Calculated properties

r2SCAN+rVV10 predicts that La$_{2}$SiBr$_{2}$ (C2/m) has a volume of 31.5 Å³ per atom.
DFT (PBE) predicts that LiH (F$\bar{4}$3m) has a density of 0.67 g/cm³, an energy above competing phases of 48 meV/atom and a cohesive energy of 2.31 eV/atom. Experiment gives LiH (Fm-3m) a cohesive energy of 467.56 kJ/mol, or 2.423 eV per atom (298 K). Experiment gives LiH (phase not stated) a density of 785.2 kg/m³, or 0.7852 g/cm³ (100 K).
r2SCAN+U gives Mn$_{2}$LaAsF$_{4}$ (I$\bar{4}$m2) a net magnetic moment of 0.00 μB per atom.
DFT (PBEsol) gives the Na$_{3}$AsS$_{4}$ (001) surface (I$\bar{4}$3m) (14.0 Å thick film) a surface electron affinity of 4.32 eV.
r2SCAN+rVV10 predicts that CuC$_{4}$N$_{3}$ (C2/c) has a formation energy of 0.49 eV per atom.
r2SCAN meta-GGA gives ZnMg$_{3}$O$_{4}$ (Pm$\bar{3}$m) a calculated smallest direct gap of 4.228 eV.
WC predicts that the (11-20) surface of TaNbC2 (R-3m) (9.4 Å film) has a work function of 3.82 eV.
DFT (PBE) gives Sc2Ni2SnTe (P-4m2) a formation energy of -0.76 eV per atom.
GW (G₀W₀@PBE) predicts that half-Heusler TiNiSn (F-43m) (at 2.5 GPa) has a calculated smallest direct gap of 1.639 eV.
r2SCAN meta-GGA predicts that Ta$_{2}$AsP (P$\bar{6}$m2) has a bulk modulus of 197 GPa.
r2SCAN meta-GGA gives Cu$_{2}$AgNi (P4/mmm) an elastic Debye temperature of 325.9 K.
r2SCAN+rVV10 gives K4Po2Te (R-3m) (remark: without LO-TO splitting) a highest zone-center phonon frequency of 124 cm⁻¹.
DFT (PBEsol) gives rock-salt HfC (Fm-3m) (+1% biaxial strain in the (001) plane) a resistivity times mean free path, ρλ (along c) of 28.64 10⁻¹⁶ Ω m², an energy relative to the unstrained cell of 4.400 meV/atom and a mean in-plane stress, positive in tension of 5.644 GPa.
r2SCAN meta-GGA predicts that IrGa3 (P63/mmc) has a volume of 15.9 Å³ per atom.
PBE+D3(BJ) gives a freestanding sheet of TaS$_{2}$ a lattice constant a of 3.311 Å, a mean distance to the nearest neighbour of 2.472 Å and a height between the outermost atoms of 3.135 Å.
r2SCAN+rVV10 predicts that Zn$_{3}$Au$_{3}$Cs$_{2}$ (P3m1) has a net magnetic moment of 0.00 μB per atom.
DFT (PBEsol) predicts that IrRu (P$\bar{6}$m2) (remark: without LO-TO splitting) has a highest zone-center phonon frequency of 234 cm⁻¹.
r2SCAN meta-GGA predicts that InAu2Sb (P-6m2) has a volume of 22.9 Å³ per atom.
r2SCAN+rVV10 gives GaMgCl$_{3}$ (R$\bar{3}$) a volume of 25.5 Å³ per atom.
r2SCAN meta-GGA gives HfZnN$_{2}$ (P3m1) a density of 9.37 g/cm³, an energy above competing phases of -69 meV/atom and a cohesive energy of 5.53 eV/atom.
PBE+U predicts that FeCrO4 (I41md) has a density of 4.75 g/cm³ and a states at Fermi level of 0.03 per eV per atom.
DFT (PBE) predicts that SiGe (Pmm2) ((001) biaxial strain, ε = +0.8%) (remark: without LO-TO splitting) has a highest zone-center phonon frequency of 452 cm⁻¹. In experiments on Si0.5Ge0.5 (diamond-type random alloy, Fd-3m), the highest zone-centre phonon is 490 cm⁻¹ (film, 300 K, Raman scattering).
MACE-MPA-0+D3(BJ) (machine-learned potential) predicts that Ga$_{2}$BiN$_{3}$ (P3m1) has a lowest optical phonon at the zone centre (negative if imaginary) of 24.10 cm⁻¹.
SevenNet-0 (machine-learned potential) gives ZrHfCSi (P4/mmm) (remark: without LO-TO splitting) a highest zone-center phonon frequency of 462 cm⁻¹.